Simulation summary

| Crystal | Space group | System | Functional | Remark | Result | observed |
|---|---|---|---|---|---|---|
| Mg₂Hg₃SeSTe₃ | C222₁, orthorhombic | cell parameters taken from Mg₂Cd₃SeSTe₃ | PBEsol | - | hole effective mass (harmonic mean over directions) 0.154 mₑ | - |
| Ta₂NbC₂ | C2/c, monoclinic | - | r²SCAN | - | net magnetic moment μ 0.00 μB per atom | - |
| KLiMg3O4 | Cm | - | r²SCAN | - | conduction-band effective mass 0.41 mₑ | - |
| Fe₃Ir | P4/mmm, tetragonal | (110) surface, half a layer of Fe termination above FeIr | r²SCAN | - | γ_avg 2.84 J m-2; average tensile surface stress (τ11 + τ22)/2 2.5 N/m | - |
| BaSrCaS₃ | C2/m, monoclinic | - | PBEsol | - | formation energy from the elements -2.16 eV/atom | - |
| tetragonal hafnium(IV) fluoride | - | - | r²SCAN | - | formation energy from the elements -4.08 eV/atom | HfF4 (C2/c): formation enthalpy = -1932 kJ/mol |
| Y₄CoPd | C2/c, monoclinic | (001) surface, thickness t = 10.2 Å | r²SCAN+rVV10 | - | density of electronic states g(E) within roughly 0.2 eV on either side of the Fermi level 1.008 states/eV per atom | - |
| ScSbTe₃ | Pnma, orthorhombic | F_Te center, Wyckoff 4c, x = 0.49, y = 0.25, z = 0.62 | r²SCAN+rVV10 with HSE06 band edges | - | emission linewidth at 300 K for hole capture by the -1 charge state 0.31 eV | - |
| VCr4Al | P4/mmm | - | r²SCAN | - | avg. Bader charge (V) 0.50 e; avg. Bader charge (Cr) -0.20 e; avg. Bader charge (Al) 0.31 e | - |
| amorphous As-Se-Ge (44 at.% Se and 5 at.% Ge, balance As) | - | - | r²SCAN+D3 | a learned potential made the glass | E_form 0.000 eV/atom | - |
| PdAs2O6 | P-31m | - | r²SCAN | - | mean vibrational wavenumber of the Pd sublattice 155 cm-1; mean vibrational wavenumber of the As sublattice 315 cm-1; mean vibrational wavenumber of the O sublattice 516 cm-1 | - |
| SrAuAs | P-6m2 | (11-20) surface, 8.8 Å film | PBEsol | - | electron work function 3.42 eV | - |
| Zr₂Rh₂Ag | P4/mbm, tetragonal | - | r²SCAN | - | real part of the dielectric function at 633 nm 2.3; imaginary part of the dielectric constant at a wavelength of 633 nm 17 | - |
| Sr₃Cu₉Si₂ | Immm, orthorhombic | - | r²SCAN | - | width of the photon-energy range with hyperbolic dispersion 0.00 eV; average interband dielectric loss factor ε″ over the 800–2500 nm band 27 | - |
| W3MoFe8 | P3m1 | - | r²SCAN | - | magnetization 1.57 T; P(EF) -7 % | - |
| Nd4GeO8 | Pnma | - | HSE06 | 4f levels left out | theoretical E_gap 5.14 eV | - |
| Ta₂Co | I4/mcm, tetragonal | under biaxial strain of -1% in the (110) plane | r²SCAN | doubtful: the average over energy may be far from the value at the Fermi level itself, and can even change the other way | density of electronic states g(E) within roughly 0.2 eV on either side of the Fermi level 0.815 states/eV per atom | - |
| orthorhombic tridymite (silicon dioxide) | C222₁, orthorhombic | under biaxial strain of +1% in the (100) plane | r²SCAN | - | atomic volume 15.3 Å^3/atom | unstrained SiO2 (C2221): volume = 15.08 Å³/atom (diffraction) |
| NASICON-type TlTi₂(PO₄)₃ | - | - | r²SCAN | - | bulk modulus B 129 GPa | - |
| TaNi14Si | P4/mmm | - | r²SCAN | - | energy above hull (E_hull) 55 meV/atom; E_coh per atom 5.00 eV/atom; D_calc 9.82 g/cm^3; energy of formation including the spin-orbit interaction -0.140 eV/atom | - |
| C26H32N10NiS2 | P-1 | - | r²SCAN+rVV10 | - | spin splitting between the valence band edges 0.22 eV; E_CBM(opposite spin) − E_CBM 0.32 eV | - |
| CsScUSe₅ | Cmcm, orthorhombic | - | HSE06 | - | theoretical direct band gap 2.06 eV | - |
| AgPdZr₂F₁₁ | C2/m, monoclinic | (100) surface, F termination above F and 2 F | r²SCAN | - | μ_loc (topmost Pd atoms) 1.40 μ_B | - |
| NiMnTe3 | R-3 | - | r²SCAN | - | elastic stiffness constant C11 91.0 GPa; elastic stiffness constant C12 34.9 GPa; elastic stiffness constant C13 40.9 GPa; elastic stiffness constant C33 55.4 GPa; elastic stiffness constant C44 20.2 GPa; elastic stiffness constant C14 -2.0 GPa | - |